First-principles data

| Crystal | Space group | Theory | Result | lab value |
|---|---|---|---|---|
| Co(IO3)3 | R-3 | r2SCAN+rVV10 | D_calc 4.84 g/cm^3; energy above the convex hull of competing phases 154 meV/atom; cohesive energy 3.06 eV atom⁻¹ | - |
| FeMnCsSb₂ | Cmmm | r2SCAN | D_calc 5.33 g/cm^3; cohesive energy 3.03 eV atom⁻¹; Fermi-level density of states 0.421 per eV per atom | - |
| VNb₂S₄ | Cc | r2SCAN+rVV10 | D_calc 5.00 g/cm^3; cohesive energy 5.74 eV atom⁻¹ | - |
| germanium dioxide | I4̄ | PBE | D_calc 2.38 g/cm^3; energy above the convex hull of competing phases 60 meV/atom; cohesive energy 4.86 eV atom⁻¹ | GeO2 (phase not stated): density = 4.228 g/cm³ (given as specific gravity), cohesive energy = 5.01 eV per atom (heats of formation) |
| NaIn2PS2 | I-4m2 | r2SCAN | D_calc 3.62 g/cm^3; energy above the convex hull of competing phases 47 meV/atom; cohesive energy 3.34 eV atom⁻¹ | - |
| LiCo2TeO6 | R3 | r2SCAN+U | D_calc 5.73 g/cm^3; energy above the convex hull of competing phases -8 meV/atom | - |
| ytterbium(II) chloride | Pnnm | r2SCAN | D_calc 4.84 g/cm^3; energy above the convex hull of competing phases -321 meV/atom; cohesive energy 4.15 eV atom⁻¹ | YbCl2 (SrI2 type, Pbca): density = 5.303 g/cm³ (298 K, X-ray diffraction) |
| CuSrP | P6₃/mmc | PBEsol | D_calc 5.025 g/cm^3; average nearest-neighbor distance ⟨d_NN⟩ 2.613 angstrom; unit cell dimension a 4.058 angstrom; lattice parameter c 8.440 angstrom; ⟨d_NN⟩ (Sr site, 12-fold coordination) 3.153 angstrom | a = 4.146, c = 8.376 Å (X-ray diffraction) |
| KTlRuF6 | I-4m2 | r2SCAN | D_calc 5.07 g/cm^3; energy above the convex hull of competing phases 23 meV/atom; cohesive energy 3.92 eV atom⁻¹ | - |
| potassium aluminum sulfate | P3̄ | PBE | D_calc 2.60 g/cm^3; energy above the convex hull of competing phases -35 meV/atom; cohesive energy 4.81 eV atom⁻¹ | KAl(SO4)2 (P321): density = 2.75 g/cm³ |
| sodium auride | P6₃/mmc | r2SCAN | D_calc 7.19 g/cm^3; Fermi-level density of states 0.219 per eV per atom | - |
| YPd2O4 | I41/a | PBE | D_calc 7.16 g/cm^3; energy above the convex hull of competing phases -54 meV/atom; cohesive energy 5.05 eV atom⁻¹; Fermi-level density of states 0.50 per eV per atom | - |